DFT results

At the r2SCAN+rVV10 level, PuTe2 (P4/nmm) shows a Pu local moment of 5.08 Bohr magnetons.
At the rSCAN level, Ti2AlSb3 (P-4m2, #115) shows a density of states within about 0.2 eV of the Fermi energy of 0.453 states/eV per atom.
According to r2SCAN+rVV10 with HSE06 band edges, a film of orthorhombic SrSi6N8(010) on cubic rubidium sulfide (111) has a VBO (SrSi6N8 − Rb2S) of -2.31 eV and a CBO (SrSi6N8 − Rb2S) of -0.827 eV.
According to HSE06 hybrid DFT, Pb4Zr3TiO12 (Cm, #8) has an electronic dielectric constant of 5.24, a n of 2.29, a birefringence of 0.074, a below-bandgap Fresnel reflectance of 0.154 and an αe of 39.8 Å³ per formula unit.
At the r2SCAN+rVV10 level, ZrP2Se6 (P42/m, #84) shows a conduction-band effective mass parallel to the ab plane of 0.89 m₀ and an electron effective mass along [001] of 0.82 m₀.
According to r2SCAN meta-GGA, triclinic Gd2Si2O7 (300 K) has a median phonon MFP for thermal transport of 8.9 nm, a median vg of heat-carrying phonons of 2.2 km/s and a τ_median of heat-conducting phonons of 4.0 ps.
According to r2SCAN+rVV10 with HSE06 band edges, a vanadium substitutional on Mg in MgZnSe2 (Cm, #8) (Wyckoff position 2a at (0.25, 0, 0.74), chemical potentials most favourable to the defect) has an E_f(q = +3, EF = E_VBM) of -0.03 eV, an E_f(q = +2, EF = E_VBM) of -0.46 eV, an E_f(q = +1, EF = E_VBM) of -0.48 eV, an E_f(q = 0, EF = E_VBM) of 1.25 eV and an E_f(q = -1, EF = E_VBM) of 4.61 eV.
According to r2SCAN meta-GGA, Y2AgO2 (I4/mmm) has an absorption cross section per unit volume of a small sphere in water from 400 to 700 nm of 30 μm²/μm³ and an absorption cross section per unit volume of a small sphere in water from 700 to 1350 nm of 15 μm²/μm³.
At the r2SCAN+U level, LiNp4O12 (P-1) shows a Js of 0.044 T.
At the r2SCAN+rVV10 level, a film of chalcopyrite magnesium germanium phosphide (101) on tetragonal copper aluminum diselenide (101), coincidence cell 2 (remark: this method missed its lab check) shows a VBO (MgGeP2 − CuAlSe2) of -0.44 eV.
At the r2SCAN+rVV10 level, double perovskite Cs2NaYCl6 shows an average Cs vibrational frequency ωav of 47 cm-1, an average Na vibrational frequency ωav of 180 cm-1, an average Y vibrational frequency ωav of 163 cm-1 and an average Cl vibrational frequency ωav of 138 cm-1.
At the r2SCAN shifted to the HSE06 gap level, LiLaHf2N4 (Cmcm, #63) shows a calculated optical absorption onset relative to Eg of 0.75 eV, a direct absorption onset at α = 10 μm⁻¹ of 2.45 eV, a coefficient of direct absorption for 589 nm light of 5.3 per μm and an ideal solar cell efficiency for a 0.5 μm thick absorber with direct absorption only of 13.6 %.
At the r2SCAN meta-GGA level, U4RuPt (P1) shows a uranium 6d density of states at the Fermi energy per eV per uranium atom of 0.34, a uranium 5f density of states at the Fermi energy per eV per uranium atom of 1.58, a ruthenium 4d density of states at the Fermi energy per eV per ruthenium atom of 0.31 and a platinum 5d density of states at the Fermi energy per eV per platinum atom of 0.19.
At the HSE06 + spin-orbit coupling level, conduction-band electrons in La2OS2 (P21/c, #14) shows a maximum power factor divided by relaxation time at 300 K of 13 ×10¹⁰ W/(m K² s), a maximum power factor divided by relaxation time at 600 K of 25 ×10¹⁰ W/(m K² s) and a maximum power factor divided by relaxation time at 900 K of 31 ×10¹⁰ W/(m K² s).
At the SOGGA11 level, MgLa2CoO6 (R-3, #148) ([0001] axis strained uniaxially by +0.8%) shows a magnetic moment of 0.1 μB per atom.
According to r2SCAN + spin-orbit coupling, conduction-band electrons in hexagonal CdSe has a thermopower at 900 K for a doping level of 1e+18 cm⁻³ of -355 uV/K and a thermopower at 900 K for a doping level of 1e+19 cm⁻³ of -174 uV/K.
According to r2SCAN meta-GGA, CeAm5N6 (C2/m, #12) has a Js of 1.91 T and a spin polarization ratio at the Fermi level of 100 %.
According to r2SCAN meta-GGA, ScMnC2 (P63/mmc, #194) has a stiffness matrix element C11 of 324 GPa, a stiffness matrix element C12 of 113 GPa, a stiffness matrix element C13 of 78.2 GPa, a stiffness matrix element C33 of 386 GPa and a stiffness matrix element C44 of 144 GPa.
At the r2SCAN+rVV10 level, the Ag2TeS3 (1 3 0) surface (Cc, #9) (remark: perhaps lowered by a distortion) shows a surface formation energy of 0.5 J m⁻².
According to r2SCAN meta-GGA, UFe4P12 (Im-3, #204) has a U 6d orbital occupancy per atom of 2.8, an occupied U 6d band center relative to the valence band maximum of -5.40 eV, a U 5f orbital occupancy per atom of 3.1, an occupied U 5f band center relative to the valence band maximum of -0.86 eV, a Fe 3d orbital occupancy per atom of 7.1 and an occupied Fe 3d band center relative to the valence band maximum of -1.81 eV.
According to r2SCAN+rVV10, an anti-PbCl2-type cesium sulfide (001)/trigonal calcium magnesium nitride (10-11) stack has a work of separation of 0.39 J m⁻², a shortest distance across the interface of 2.55 Å and an interface dipole (ID) of -1.23 eV.
According to r2SCAN+rVV10, a neutral O vacancy in Sr3SiO (Pnma) (O-rich) has an E_f (unrelaxed) of 7.30 eV and a total moment difference (final − initial) of 0.0 Bohr magnetons.
According to HSE06 hybrid DFT, Na3Ag(CO3)2 (C2/m, #12) has a calculated band gap Eg of 4.0 eV.
Measurements on TlTaS3 (Pnma) find a band gap of 0.78 eV (chain structure of edge-sharing double octahedra, powder, optical measurement). According to B3LYP, TlTaS3 (Pnma) (on the r2SCAN structure) has a calculated band gap Eg of 1.6 eV.
According to r2SCAN meta-GGA, RhPt2Ge4 (C2/m, #12) has a Pt–Ge nearest-neighbor distance of 2.50 Å and a Rh–Ge nearest-neighbor distance of 2.50 Å.
According to r2SCAN meta-GGA, ScGaF6 (Fm-3m) has a F 2p orbital occupancy per atom of 5.6 and an occupied F 2p band center relative to the valence band maximum of -1.41 eV.
According to r2SCAN and r2SCAN+rVV10, K2NaBP2 (C2/m, #12) has an electronic dielectric constant of 4.13, an ionic permittivity of 4.03, a n of 2.03, a birefringence of 0.296, a below-bandgap Fresnel reflectance of 0.116 and an αe of 19.4 Å³ per formula unit.
According to HSE06 hybrid DFT, a S substitutional on O (S_O) in bixbyite In2O3 has a (2+/0) CTL above the VBM of 1.54 eV and a (2+/0) CTL below the CBM of 1.06 eV.
According to r2SCAN+rVV10, LaAgSnTe3 (P21/m, #11) has a mean net atomic charge of Ag from Bader analysis of 0.06 e, a mean net atomic charge of La from Bader analysis of 1.69 e, a mean net atomic charge of Sn from Bader analysis of 0.77 e and a mean net atomic charge of Te from Bader analysis of -0.84 e.
According to r2SCAN meta-GGA, Sr3Cu2P4 (C2/m, #12) has a stiffness matrix element C44 of 24.0 GPa, a stiffness matrix element C55 of 42.3 GPa, a stiffness matrix element C66 of 22.3 GPa, a stiffness matrix element C15 of 0.8 GPa, a stiffness matrix element C25 of -12.1 GPa and a stiffness matrix element C35 of -5.5 GPa.
At the r2SCAN meta-GGA level, PdSi3P4 (I-42m, #121) shows a band center of the strongest IR absorption of 493 cm-1, an intensity of the strongest IR band of 1330 km/mol, a total integrated IR intensity of 3156 km/mol and a wavenumber of the highest-lying longitudinal polar phonon of 519 cm-1.
According to r2SCAN meta-GGA, AlZrSbO6 (P42nm, #102) has a band gap pressure coefficient of 14.4 meV/GPa, a calculated band gap volume deformation potential of -3.08 eV, a calculated volume deformation potential of the minimum direct band gap of -3.08 eV and a modulus of hydrostatic compression of 213 GPa.